[r²SCAN] Mn1 Na1 Se2 in P3m1, No. 156: ρ_calc = 3.92 g cm⁻³, energy above the convex hull of competing phases = 179 meV atom⁻¹, atomization energy per atom = 3.17 eV atom⁻¹, total DOS at the Fermi energy = 0.37 per eV per atom
[GGA-PBE] wurtzite beryllium monosulfide: reciprocal of the direction-averaged inverse hole effective mass = 0.572 mₑ
[r²SCAN+D4] Al2Si2O5(OH)4 in P1: V/N = 10 Å^3/atom; vs measured: volume = 9.67 Å³/atom (2 K, diffraction)
[r²SCAN] Ac1 Br1 Se1 in P21/c, No. 14: ρ_calc = 5.86 g cm⁻³, energy above the convex hull of competing phases = 6 meV atom⁻¹, atomization energy per atom = 4.84 eV atom⁻¹
[a fit to the RPA's screening (on r²SCAN's bands)] ordered Mg0.75Zn0.25O in I4/mmm, No. 139: screening parameter μ = 1.47 Å⁻¹
[r²SCAN] B6 Lu1 Ta1 Ti1 in P-6m2, No. 187: formation energy = -0.9 eV atom⁻¹
[r²SCAN] Ga5 O14 Si1 Sm3 in P3, No. 143 (remark: 4f levels left out): theoretical bandgap = 4.4 eV
[r²SCAN] Co1 Ni8 Y3 in R-3m, No. 166: formation energy = -0.3 eV atom⁻¹
[GGA-PBE] zinc telluride in R3c, No. 161: V/N = 36 Å^3/atom; vs measured: ZnTe (F-43m): volume = 28.08 Å³/atom (diffraction)
[r²SCAN+U] cupric chromite in I41/amd, No. 141: ρ_calc = 5.40 g cm⁻³, energy above the convex hull of competing phases = 13 meV atom⁻¹; vs measured: density = 5.4 g/cm³ (tetragonal, 298 K)
[GGA-PBEsol] aluminium arsenide, +4.5% uniaxial strain along [001], other dimensions held: lowest zone-center optical phonon frequency (negative if imaginary) = 334.8 cm^-1
[r²SCAN] B2 Fe1 W1 in Pnma, No. 62: ρ_calc = 11.74 g cm⁻³, energy above the convex hull of competing phases = 88 meV atom⁻¹, atomization energy per atom = 6.50 eV atom⁻¹, total DOS at the Fermi energy = 0.38 per eV per atom
[r²SCAN] Ir1 Nb1 Sn1 in P-62m, No. 189: theoretical bandgap = 0.0 eV
[r²SCAN] Al1 Ir2 Mn1 in P4/mmm, No. 123: ρ_calc = 14.20 g cm⁻³, atomization energy per atom = 6.01 eV atom⁻¹, total DOS at the Fermi energy = 0.333 per eV per atom
[r²SCAN+rVV10] PdUO4 in I4/mmm: formation energy = -2.2 eV atom⁻¹
[r²SCAN] As1 Na1 Zn1 in P4/nmm, No. 129: ρ_calc = 4.48 g cm⁻³, energy above the convex hull of competing phases = -94 meV atom⁻¹, atomization energy per atom = 2.35 eV atom⁻¹